Computed values

1. Ni2HfGa [Fm-3m]: r2SCAN+rVV10 V/N 13.5 Å³/atom; vs expt.: volume = 13.81 Å³/atom (diffraction)
2. Sc2Cu3Au [P4mm]: DFT-r2SCAN V/N 15.8 Å³/atom
3. Nb4Cu [Fmmm]: vdW-DF2 V/N 18.1 Å³/atom
4. InAl2N3 [P3m1]: SCAN0 V/N 11.8 Å³/atom